| Compound | Space group | System | experiment | Theory | Remark | Result |
|---|---|---|---|---|---|---|
| Ca₂Al₃GaTe₈ | Pm, No. 6 | - | - | PBEsol | doubtful | average high-frequency dielectric constant 9.251; long-wavelength index of refraction (isotropic average) 3.042 |
| InSbF₆ | C2/m, No. 12 | +0.75% shear strain between [100] and [010] | - | r2SCAN+D3(BJ)-ATM | - | average high-frequency dielectric constant 2.594; long-wavelength index of refraction (isotropic average) 1.611 |
| Be₄Te₃Se | Amm2, No. 38 | - | - | r2SCAN | - | average high-frequency dielectric constant 6.297; long-wavelength index of refraction (isotropic average) 2.509 |
| HfSn₃O₈ | P2, No. 3 | - | - | r2SCAN | - | average high-frequency dielectric constant 4.216; long-wavelength index of refraction (isotropic average) 2.053 |
| Mg₃O₂Se | Immm, No. 71 | - | - | PBEsol | doubtful | average high-frequency dielectric constant 4.710; long-wavelength index of refraction (isotropic average) 2.170 |
| BaSrScSbO₆ | F4̄3m, No. 216 | - | - | r2SCAN+D3(BJ) | - | average high-frequency dielectric constant 4.032; long-wavelength index of refraction (isotropic average) 2.008; optical birefringence (extraordinary minus ordinary) 0.000 |
| MgCd₄S₂Se₃ | Imm2, No. 44 | +1.5% biaxial strain in the (001) plane | - | PBEsol | doubtful | average high-frequency dielectric constant 6.629; long-wavelength index of refraction (isotropic average) 2.575 |
| CsLiMgO2 | C2/m | - | - | PBEsol | - | average high-frequency dielectric constant 3.586; long-wavelength index of refraction (isotropic average) 1.894 |
| BaHgSe₂ | Amm2, No. 38 | +2% uniaxial strain along [100], other dimensions held | - | PBEsol | doubtful | average high-frequency dielectric constant 8.225; long-wavelength index of refraction (isotropic average) 2.868 |
| Nb₃N₅ | Cmcm, No. 63 | - | - | PBEsol | doubtful | average high-frequency dielectric constant 13.42; long-wavelength index of refraction (isotropic average) 3.664 |
| CaTlInBr₂Cl₂ | Cm, No. 8 | - | - | r2SCAN | - | average high-frequency dielectric constant 3.665; long-wavelength index of refraction (isotropic average) 1.915 |
| GaAl₄Sb₂As₃ | I4̄m2, No. 119 | - | - | PBEsol | doubtful | average high-frequency dielectric constant 11.94; long-wavelength index of refraction (isotropic average) 3.456 |
| Cs₂SeSO₅ | P1, No. 1 | - | - | r2SCAN | - | average high-frequency dielectric constant 2.409; long-wavelength index of refraction (isotropic average) 1.552 |
| KNaNb₂O₆ | Pm, No. 6 | - | KNaNb2O6 (alloy, Amm2): electronic permittivity = 4.8 (99% dense, 295 K, oscillator fit to infrared reflectivity and THz spectra); Na0.5K0.5NbO3 (alloy, Amm2): refractive index = 2.23 (film, at 670 nm, along c, 298 K, approximate value, waveguide refractometry) | SG4 | - | average high-frequency dielectric constant 5.308; long-wavelength index of refraction (isotropic average) 2.304 |
| K3Ag3BiP | R3m | - | - | PBEsol | doubtful | average high-frequency dielectric constant 9.004; long-wavelength index of refraction (isotropic average) 3.001 |
| Ba₃Ta₂O₈ | R3̄m, No. 166 | - | - | PBEsol | - | average high-frequency dielectric constant 3.777; long-wavelength index of refraction (isotropic average) 1.943; optical birefringence (extraordinary minus ordinary) 0.035 |
| MgGa₂Se₄ | P4̄2m, No. 111 | - | - | SOGGA | doubtful | average high-frequency dielectric constant 7.064; long-wavelength index of refraction (isotropic average) 2.658 |
| Zn4SSe2Te | P-4m2 | - | - | PBEsol | doubtful | average high-frequency dielectric constant 7.635; directionally averaged lattice thermal conductivity κL at room temperature 10.65 W/m-K; in-plane (⊥ c) lattice thermal conductivity at room temperature 11.81 W/m-K; lattice thermal conductivity κL along c at room temperature 8.345 W/m-K; isotropic average of the lattice thermal conductivity tensor at room temperature in the absence of isotopic disorder 11.05 W/m-K; long-wavelength index of refraction (isotropic average) 2.763 |
| CsLi2P | Pmmn | - | - | PBEsol | doubtful | average high-frequency dielectric constant 6.186; directionally averaged lattice thermal conductivity κL at room temperature 1.959 W/m-K; isotropic average of the lattice thermal conductivity tensor at room temperature in the absence of isotopic disorder 1.987 W/m-K; long-wavelength index of refraction (isotropic average) 2.487 |
| Cs4Pt2S2TeSe | Cm | at 4 GPa | - | PBEsol | doubtful | average high-frequency dielectric constant 7.008; long-wavelength index of refraction (isotropic average) 2.647 |
| NbOCl₂Br | C2/m, No. 12 | - | - | r2SCAN | - | average high-frequency dielectric constant 4.431; long-wavelength index of refraction (isotropic average) 2.105 |
| Rb₂MgI₄ | I4/mmm, No. 139 | - | - | PBEsol | - | average high-frequency dielectric constant 3.448; long-wavelength index of refraction (isotropic average) 1.857; optical birefringence (extraordinary minus ordinary) -0.035 |
| Li4CaBi2 | R-3m | on the lattice of Li4CaSb2 | - | PBEsol | doubtful | average high-frequency dielectric constant 11.91; long-wavelength index of refraction (isotropic average) 3.451 |
| CaTa₂O₆ | P4/mmm, No. 123 | on the lattice of SrTa2O6 | - | PBEsol | - | average high-frequency dielectric constant 5.265; long-wavelength index of refraction (isotropic average) 2.295; optical birefringence (extraordinary minus ordinary) 0.000 |
| SbPO₄ | Cmcm, No. 63 | - | - | PBEsol | - | average high-frequency dielectric constant 4.092; long-wavelength index of refraction (isotropic average) 2.023 |
| LuMgNO | P4/mmm, No. 123 | +2% biaxial strain in the (110) plane | - | PBEsol | doubtful | average high-frequency dielectric constant 7.332; long-wavelength index of refraction (isotropic average) 2.708 |
| CaMgSi₂P₄ | I4̄, No. 82 | - | - | PBEsol | doubtful | average high-frequency dielectric constant 10.60; long-wavelength index of refraction (isotropic average) 3.256 |
| Cu₂InBSe₄ | I4̄, No. 82 | - | - | PBEsol | doubtful | average high-frequency dielectric constant 11.42; long-wavelength index of refraction (isotropic average) 3.380 |
| ZrS2 | C2/m | - | ZrS2 (CdI2 type, P-3m1): electronic permittivity = 9.23 (in the basal plane, 298 K, infrared reflectance); ZrS2 (P-3m1): refractive index = 1.74 (at 589 nm, least principal value) | r2SCAN | - | average high-frequency dielectric constant 9.205; long-wavelength index of refraction (isotropic average) 3.034 |
| AgAl₃Sb₂Te₂ | P4̄m2, No. 115 | - | - | PBEsol | doubtful | average high-frequency dielectric constant 10.83; directionally averaged lattice thermal conductivity κL at room temperature 4.366 W/m-K; in-plane (⊥ c) lattice thermal conductivity at room temperature 5.464 W/m-K; lattice thermal conductivity κL along c at room temperature 2.171 W/m-K; isotropic average of the lattice thermal conductivity tensor at room temperature in the absence of isotopic disorder 4.415 W/m-K; long-wavelength index of refraction (isotropic average) 3.291 |
| LaAg5F8 | I-4m2 | - | - | PBEsol | doubtful | average high-frequency dielectric constant 3.906; long-wavelength index of refraction (isotropic average) 1.976 |
| KAlSeS | C2 | - | - | r2SCAN | - | average high-frequency dielectric constant 3.151; long-wavelength index of refraction (isotropic average) 1.775 |